Task: estimate the r2SCAN meta-GGA result for Ba8SrGa2 in C2/m.
Answer: states at the Fermi level 0.71 per eV per atom

Task: estimate the r2SCAN meta-GGA result for Ti2Pd3Cu2 in C2/m (remark: metallic, and in good metals electrons carry most of the heat).
Answer: bulk over shear modulus 2.76, longitudinal sound speed 5.34 km/s, transverse sound speed 2.64 km/s, mean sound speed 2.96 km/s, Debye temperature 365 K and minimum lattice thermal conductivity 1.0 W/(m K)

Q: What does r2SCAN+U give for BaMnO(BO3) in Pnma?
A: The magnetisation is 0.52 T.

Task: estimate the r2SCAN with HSE06 band edges result for La on Sr's site in beta-Sr2SiO4 in P21/c (site 4e at 0.31 0.16 0.08, in the growth that favours it most) (remark: further charges may be stable).
Answer: formation energy with Fermi level in mid gap -0.64 eV

Q: What does r2SCAN meta-GGA give for KO2 in C2/c?
A: The largest spin moment within a sphere is 0.32 μB and the best other order less best altermagnet is -0.4 meV per magnetic atom.

Task: estimate the r2SCAN+U result for NiGeO3 in R-3.
Answer: energy of formation -1.66 eV per atom

Q: What does r2SCAN meta-GGA give for the (100) K2Sn2O3 surface in I2_13 (outermost layer a half layer of K4O2, subsurface O) (remark: The ionisation energy lies outside the usual range, so it may be wrong)?
A: The outer atoms move out from slab middle (K) is 0.09 Å and the outer atoms move out from slab middle (O) is -0.58 Å.

Task: estimate the r2SCAN with HSE06 band edges result for interstitial F in MgGaF5 in C2221.
Answer: zero phonon line (electron capture at charge 0) 5.15 eV, relaxation energy (electron capture at charge 0) 3.51 eV, emission peak if radiative (electron capture at charge 0) 1.64 eV and emission width at 300 K (electron capture at charge 0) 1.12 eV

Measurements on PdGa (P213) find a volume of 14.68 Å³/atom (295 K, diffraction).
Task: estimate the DFT (PBE) result for B20 PdGa.
Answer: volume 15.3 Å³ per atom

Task: estimate the DFT (PBEsol) result for Pt2Mo-type VNi2 (+1% [001] uniaxial strain) (remark: without LO-TO splitting).
Answer: top optical phonon 277 cm⁻¹

Q: What does r2SCAN meta-GGA give for Sc6CoGa2 in P-62m?
A: The mean Bader basin volume (Sc) is 14.0 Å³, the mean Bader basin volume (Co) is 32.3 Å³ and the mean Bader basin volume (Ga) is 33.6 Å³.

Task: estimate the r2SCAN meta-GGA result for BaEu(OH)2Cl2 in P3m1.
Answer: quadrupole coupling size (Eu) 319 MHz and highest NQR line (Eu) 95.8 MHz

Task: estimate the r2SCAN+rVV10 result for La0.5Sr0.32Zr0.18O1.43 glass (remark: a learned potential made the glass).
Answer: density 5.519 g/cm³, Young's modulus 72.2 GPa, mean coordination of the cations 6.13, mean bond length 2.415 Å and formation energy -3.48 eV/atom

Task: estimate the r2SCAN+rVV10 with HSE06 band edges result for Fd-3m LaRu2(111) on P3121 AlPO4(0001) (remark: this method failed a lab check: a barrier's change between two metals on one substrate).
Answer: electron barrier 2.58 eV and hole barrier 5.26 eV

Task: estimate the r2SCAN+U result for Ba2Co2AlF11 in P32.
Answer: nearest neighbours (Al–F) 1.74 Å, nearest neighbours (Co–F) 1.96 Å and nearest neighbours (Ba–F) 2.60 Å

Q: What does HSE06+D3 give for KNb3O8 in Cmcm?
A: The energy of formation is -2.66 eV per atom.

Task: estimate the r2SCAN+D3(BJ) result for Hf2Se3Te in Cm (remark: without LO-TO splitting).
Answer: top optical phonon 214 cm⁻¹

Q: What does r2SCAN meta-GGA give for AgCdAsS4 in I-4 (on the lattice of AgZnAsS4)?
A: The static permittivity is 9.9.

Q: What does HSE06 hybrid DFT give for Cd4SSe2Te in P-4m2 (+0.5% [001] uniaxial strain)?
A: The volume is 29.6 Å³ per atom.

Q: What does r2SCAN meta-GGA give for TaFeRuAl in F-43m?
A: The mean longitudinal polar phonon is 37 meV.

Task: estimate the MACE-MPA-0 (machine-learned potential) result for CoPd2PtTe6 in R-3.
Answer: shear modulus (Hill average) 21.07 GPa, Young's modulus (Hill average) 57.24 GPa, elastic constant C11 112.3 GPa, elastic constant C12 63.88 GPa, elastic constant C13 46.38 GPa and elastic constant C33 82.29 GPa

Q: What does r2SCAN+DMFT at 600 K with a fixed double counting, paramagnetic give for K3Ba3Fe8Co4As12 in Cmmm (double counting: fixed, bands: r2scan, kelvin: 600)?
A: The paramagnet's gap by DMFT is 0.0 eV, the paramagnet's largest lasting local moment along one axis by DMFT is 0.91 μB and the largest instantaneous local moment along one axis by DMFT is 2.07 μB.

Task: estimate the PBEsol+DMFT result for BaMnGe in P4/nmm (-1% biaxial strain in the (100) plane).
Answer: largest lasting moment of a d shell in the paramagnet 3.526 μB and largest instantaneous moment of a d shell 3.677 μB

Q: What does r2SCAN meta-GGA give for CaLa4Cu6S10 in P-1?
A: The energy of formation is -1.56 eV per atom.

Task: estimate the r2SCAN+rVV10 result for BiPdTe in Pmn2_1.
Answer: resistivity times mean free path along worst axis 18.6 ×10⁻¹⁶ Ω m²

Q: What does DFT (PBEsol) give for Cs4TlI3Cl2 in P1 (remark: doubtful)?
A: The mean electron mass is 1.25 electron masses.

Q: What does HSE06 hybrid DFT give for Hf12Te3S in P1 (biaxial ε_∥ = +1.2%, (001) plane)?
A: The computed band gap is 0.00 eV.

Task: estimate the r2SCAN meta-GGA result for CaIrGaAl3 in Pmma.
Answer: quadrupole coupling size (Ga) 7.14 MHz and highest NQR line (Ga) 3.74 MHz

Task: estimate the r2SCAN+rVV10 with HSE06 band edges result for a V_Br center in K2SeBr6 in P4/mnc (Wyckoff site 8h, x = 0.21, y = 0.3, z = 0).
Answer: transition level above valence band (+1/0) 1.23 eV, transition level below conduction band (+1/0) 1.25 eV, transition level above valence band (0/-1) 1.68 eV and transition level below conduction band (0/-1) 0.80 eV

Q: What does r2SCAN meta-GGA give for the (100) BeSiAs2 surface in P-4m2 (remark: may be polar)?
A: The surface energy is 1.14 J/m².

Q: What does r2SCAN+U+rVV10 give for NH4Co(HCO2)Cl2 in C2/c?
A: The volume is 11.5 Å³ per atom.

Task: estimate the r2SCAN meta-GGA result for CuSnIrS4 in Imma.
Answer: energy above hull 0.0 meV/atom, cohesive energy 4.28 eV/atom, density 6.34 g/cm³ and formation energy with spin-orbit coupling -0.550 eV/atom